Calculated properties

- Sr4MnTaO8 (Cmmm): DFT-HSE06 calculated energy band gap 2.5 eV
- 3R-MoS2 (R3m): HISS calculated energy band gap 1.5 eV
- Mg2HgSnSe4 (Pmm2): DFT-HSE06 calculated energy band gap 0.0 eV
- BiS2 (C2/m): rev-vdW-DF2 calculated energy band gap 1.0 eV; vs lab value: band gap = 1.1 eV (monoclinic high-pressure phase, powder, UV-Vis-NIR spectroscopy)
- CdGaPSe (R3m): HISS calculated energy band gap 2.0 eV
- Sm2Ti2O5S2 (I4/mmm): rev-vdW-DF2 (remark: 4f levels left out) calculated energy band gap 0.8 eV; vs lab value: band gap = 2.0 eV (approximate value)
- Li2ZrCl6 (R-3): DFT-HSE06 calculated energy band gap 4.8 eV
- Rb2HgGeSe4 (I-42m): DFT-HSE06 calculated energy band gap 2.6 eV
- Cr4Zr3NbF24 (Pm): DFT-HSE06 calculated energy band gap 2.5 eV
- SnBiS (C2/m), under 3 GPa: rev-vdW-DF2 calculated energy band gap 0.0 eV
- InUBr6 (R-3): DFT-HSE06 calculated energy band gap 1.8 eV
- C20H16N4O4 (P-1): DFT-HSE06 calculated energy band gap 3.0 eV